First-principles data

r2SCAN gives Nb3Si (I-4) a ρ of 7.47 g cm⁻³, a decomposition energy ΔE$_d$ (compound minus competing phases) of 47 meV/atom, a cohesive energy per atom of 6.44 eV per atom and a density of states at the Fermi energy of 0.69 per eV per atom. Experimentally, Nb3Si (hexagonal) has a density of 7.8 g/cm³. r2SCAN+rVV10 gives orthorhombic AuKS (Cmcm) (remark: without LO-TO splitting) a highest-frequency Γ mode without LO–TO splitting of 331 cm-1. HSE06, of the electrons alone, at long wavelengths gives rhombohedral O$_6$WZn$_3$ (R3) a birefringence magnitude of 0.062 and an optical refractive index of 2.104. PBE predicts that HgCoAlO4 (Imma) has an atomic volume of 11 Å3/atom. r2SCANh predicts that trigonal CdO$_6$Ra$_2$W (P$\bar{3}$m1) has a theoretical electronic band gap of 4.2 eV. PBEsol predicts that InAl2NAs2 (I-4m2) has a theoretical electronic band gap of 0.0 eV. r2SCAN+rVV10 predicts that FeSbS (P21/c) has an atomic volume of 16 Å3/atom. When FeSbS (P21/c) is measured, the volume is 16.59 Å³/atom (diffraction). PBEsol gives rhombohedral As$_2$K$_4$Zn (R$\bar{3}$m) ((0001) plane strained biaxially by +1%) a unit cell dimension a of 5.744 Å, a unit cell dimension c of 26.62 Å, a ρ of 2.433 g cm⁻³, an average distance from each atom to its closest neighbor of 2.901 Å, a minimum first-shell distance around Zn of 2.291 Å and a maximum first-shell Zn–neighbour separation r$_{max}$ of 2.291 Å. Experiment gives unstrained As2K4Zn (R-3m) a = 5.753, c = 26.866 Å (293 K, diffraction structure refinement). HSE06 gives tetragonal Br$_2$CsIn (P4/mmm) a theoretical electronic band gap of 2.0 eV. PBEsol predicts that Cs3KBr4 (Pm-3m) has an average ε$_∞$ of 2.635, a static refractive index n(0) averaged over directions of 1.623 and a birefringence n$_∥$ − n$_⊥$ relative to the optic axis of 0.000. PBEsol predicts that Li2AgSn2 (I41/amd) (wavelength: 633, thickness: 10) has a minimum plasma energy over polarizations of 3.95 eV, an ω$_p$,mid/ω$_p$,max (principal values) of 1, a 633 nm reflectivity of 38 %, a −ε′/ε″ (633 nm) of 0.00, a L* colour parameter of 69 and a redness (a*) of 0.00. r2SCAN gives wurtzite SeZn an energy to dissolve one formula unit of the magnesium compound in the host of 86 meV per formula unit, an energy to dissolve one formula unit of the host in the rock-salt magnesium compound of 738 meV per formula unit and an energy of the random half-and-half alloy on the host's lattice, above the two compounds of 16 meV per formula unit. r2SCAN+rVV10 predicts that rhombohedral LiO$_4$Re (R$\bar{3}$) has an atomic volume of 17 Å3/atom. When LiO4Re (P-1) is measured, the volume is 14.47 Å³/atom (diffraction). LDA predicts that ZnO (F-43m) (-4.5% biaxial strain in the (110) plane, other dimensions held) has a lowest optical phonon frequency at Γ (imaginary shown as negative) of 479.9 cm-1. HSEsol predicts that a hafnium dopant on a lanthanum site (Hf$_{\mathrm{La}}$) in rhombohedral LaN$_3$O$_6$ (R3m) (on 1 of 5 sublattice sites) has a theoretical widest DOS gap near the Fermi level E$_F$ of 3.607 eV, a theoretical highest occupied to lowest unoccupied eigenvalue gap of 0.000 eV, a net spin magnetic moment per cell of 1 Bohr magnetons and a largest local spin magnetic moment μ$_{spin}$ of 0.048 Bohr magnetons. r2SCAN gives trigonal C$_3$GaHfNb$_3$ (P3m1) a ρ of 8.86 g cm⁻³, a cohesive energy per atom of 7.13 eV per atom and a density of states at the Fermi energy of 0.096 per eV per atom. r2SCAN predicts that cubic InIrSc$_2$ (Fm$\bar{3}$m) has a magnetic moment per atom of 0.0 Bohr magnetons per atom. r2SCAN+U predicts that orthorhombic Gd$_2$O$_{31}$U$_{14}$ (Fmm2) (remark: the magnetic order is undecided) has a max. atomic moment of 6.85 Bohr magnetons. r2SCAN+U predicts that heterogenite (CoHO$_2$) (R$\bar{3}$m) has a bulk modulus of 234 GPa. PBEsol gives tetragonal Mn$_2$Si$_2$Tb (I4/mmm) (remark: 4f moments left out) a magnetic moment per atom of 0.0 Bohr magnetons per atom. In experiments on it, the saturation moment per atom is 1.12 μB (ThCr2Si2 type, powder, 4.2 K, at 20 kOe, Faraday method). r2SCAN gives rhombohedral Al$_2$C$_3$Ti$_5$ (R$\bar{3}$m) a theoretical electronic band gap of 0.0 eV. PBEsol predicts that K (Fm-3m) has a bulk modulus of 4 GPa. Experimentally, K (Im-3m) has a bulk modulus of 3.2 GPa (isothermal). LDA gives tetragonal N$_2$ScY (P$\bar{4}$m2) (remark: without LO-TO splitting) a highest-frequency Γ mode without LO–TO splitting of 596 cm-1. r2SCAN predicts that Eu2CdZn (Fm-3m) has a magnetic moment per atom of 0.0 Bohr magnetons per atom.